DFT results

| Crystal | Symmetry | Case | Theory | Remark | Result | measured |
|---|---|---|---|---|---|---|
| Li2PtCl6 | Fm-3m, no. 225 | - | WC | - | ΔE_f -1.1 eV/atom | - |
| NaBiS2 (sodium bismuth sulfide) | R-3m, no. 166 | - | PBEsol | - | G_H 26.24 GPa; polycrystalline Young's modulus (Hill) 65.61 GPa; elastic stiffness constant C11 91.82 GPa; elastic stiffness constant C12 27.45 GPa; elastic stiffness constant C13 26.03 GPa | - |
| ScRu3C | Pm-3m, no. 221 | - | r2SCAN | - | energy width of the hyperbolic regime 0.00 eV; C* (CIE L*C*h) 7; L* 75; CIE a* 0.00; yellowness (b*) -7; minimum plasma energy over polarizations 4.39 eV | - |
| CaMgGa6B2 | P3m1, no. 156 | - | r²SCAN, from the optical spectrum | - | intraband plasma energy ħω_p 6.59 eV | - |
| B3 magnesium sulfide | - | - | PBEsol | - | calculated E_g 3.3 eV | - |
| rock-salt sodium fluoride | Fm-3m, no. 225 | at 4.5 GPa | HSE06@PBE | - | calculated E_g (direct) 8.986 eV | NaF (Fm-3m) at ambient pressure: band gap 11.5 eV (approximate) |
| Ag (silver) | Fm-3m, no. 225 | +1.5% biaxial strain in the (001) plane | r2SCAN | - | mean density of states in a window of roughly ±0.2 eV centred on E_F 0.259 states/eV per atom; Fermi-surface average of v_F 14.65 10⁵ m/s; isotropically averaged Drude plasma energy 9.314 eV; in-plane Drude plasma frequency 9.320 eV; ħω_p,c 9.303 eV; orientation-averaged ρλ product 8.512 10⁻¹⁶ Ω m² | unstrained Ag (Fm-3m): plasma energy 9 eV (approximate, Drude plasma energy), plasma energy 9.01 eV, plasma energy 9.2 eV (optical constants) |
| NaCrP2Se6 | C2, no. 5 | - | r²SCAN+rVV10 | - | mass per unit volume 4.24 g/cm3; decomposition energy (negative if stable) -41 meV atom⁻¹; cohesive energy per atom 3.37 eV/atom | - |
| ordered In0.5Ga0.5S0.25Se0.75 | P3m1, no. 156 | - | HSE06@PBE | - | calculated E_g (direct) 1.266 eV | - |
| B1 calcium sulfide | - | at 3 GPa | PBEsol | without LO-TO splitting | highest-frequency Γ mode without LO–TO splitting 254 cm⁻¹ | CaS (Fm-3m) at ambient pressure: highest zone-centre phonon 232 cm⁻¹ (infrared spectroscopy) |
| CsCuO2 | Cmcm, no. 63 | - | HSE06 | - | HSE06 bulk modulus 33 GPa; G_HSE06 13 GPa; Young's modulus calculated with HSE06 35 GPa | - |
| CaAu | Pm-3m, no. 221 | - | r2SCAN | - | mass per unit volume 8.40 g/cm3; cohesive energy per atom 3.57 eV/atom; DOS(E_F) 0.66 per eV per atom | - |
| LaPtB | I41md, no. 109 | - | r2SCAN | - | rigidity modulus 26 GPa; Young's modulus 73 GPa | - |
| ordered ZnS0.5Te0.5 | R3m, no. 160 | +1.5% biaxial strain in the (0001) plane | PBE | - | E(ε) − E(0) 3.948 meV atom⁻¹; average in-plane stress (tensile positive) 1.662 GPa | - |
| YPd2Si2 | I4/mmm, no. 139 | - | PBEsol | - | volume 17 Å^3/atom | - |
| MnTi2O4 | P41, no. 76 | u: 5.9, double counting: following, kelvin: 600 | PBEsol+DMFT at 600 K with U = 5.9 eV, paramagnetic | - | E_g (DMFT, paramagnetic) 0.0 eV; max. long-lived local moment m_z (DMFT, PM phase) 4.8 μ_B; largest DMFT instantaneous on-site magnetic moment (z component) 4.83 μ_B | - |
| CsCl-type VTc | - | - | r2SCAN | - | mass per unit volume 9.10 g/cm3; decomposition energy (negative if stable) -96 meV atom⁻¹; cohesive energy per atom 5.92 eV/atom; DOS(E_F) 0.32 per eV per atom | - |
| TlMnCl3 (thallium manganese chloride) | Pnma, no. 62 | - | r²SCAN+U | - | mass per unit volume 4.81 g/cm3; decomposition energy (negative if stable) 9 meV atom⁻¹ | TlMnCl3 (phase not stated): density 4.76 g/cm³ (immersion in toluene) |
| ordered Rb0.5Na0.5Cu3S2 | P-3m1, no. 164 | - | r2SCAN | - | magnetization M 0.0 μB/atom | - |
| K4BaBi2 | Pmm2, no. 25 | - | r2SCAN | - | magnetization M 0.0 μB/atom | - |
| ordered InP0.75As0.25 | I-42m, no. 121 | - | PBEsol | - | bulk modulus K 64 GPa | - |
| Cs3PoBr | P3m1, no. 156 | - | HSE06 | - | calculated E_g 2.1 eV | - |
| Na2AgI4 | C2/m, no. 12 | - | r2SCAN | - | calculated E_g (direct) 0.43 eV | - |
| Li2CaSiO4 (lithium calcium silicate) | I-42m, no. 121 | - | RPBE | - | ΔE_f -2.6 eV/atom | - |
| zinc-blende AlP | F-43m | at 4 GPa | GW (G0W0 from LDA) | - | calculated E_g (direct) 4.389 eV | AlP (zincblende, F-43m) at ambient pressure: smallest direct gap 3.62 eV (300 K, excitonic gap, photoluminescence) |
| K2BaSnTe4 | I-42m | - | r²SCAN+rVV10 | - | mass per unit volume 4.76 g/cm3; decomposition energy (negative if stable) 2 meV atom⁻¹; cohesive energy per atom 3.35 eV/atom | K2BaSnTe4 (cubic): density 4.745 g/cm³ (single crystal, calculated from X-ray cell) |
| TlIrSe3 | Cmcm, no. 63 | - | HSE06 | - | calculated E_g 0.0 eV | - |
| CuHgSCl | P2/m, no. 10 | - | r²SCAN+rVV10 | - | ΔE_f -0.5 eV/atom | - |
| BaIr3P2 | P6/mmm, no. 191 | - | r2SCAN | - | mass per unit volume 12.56 g/cm3; decomposition energy (negative if stable) 214 meV atom⁻¹; cohesive energy per atom 5.66 eV/atom; DOS(E_F) 0.41 per eV per atom | - |
| Cs3Li2Pb2Cl13 | C2, no. 5 | - | r²SCAN+rVV10 | - | volume 28 Å^3/atom | - |
| MnCoP | F-43m | - | r2SCAN | - | mass per unit volume 6.27 g/cm3; decomposition energy (negative if stable) 255 meV atom⁻¹; cohesive energy per atom 4.17 eV/atom; DOS(E_F) 0.51 per eV per atom | - |
| pyrite-type PbO2 | Pa-3 | - | PBE | - | mass per unit volume 9.80 g/cm3; decomposition energy (negative if stable) 47 meV atom⁻¹; cohesive energy per atom 3.81 eV/atom; DOS(E_F) 0.08 per eV per atom | PbO2 (P42/mnm): density 9.64 g/cm³ (298 K), cohesive energy 970.7 kJ/mol (298.15 K, atomisation enthalpy at 298 K) |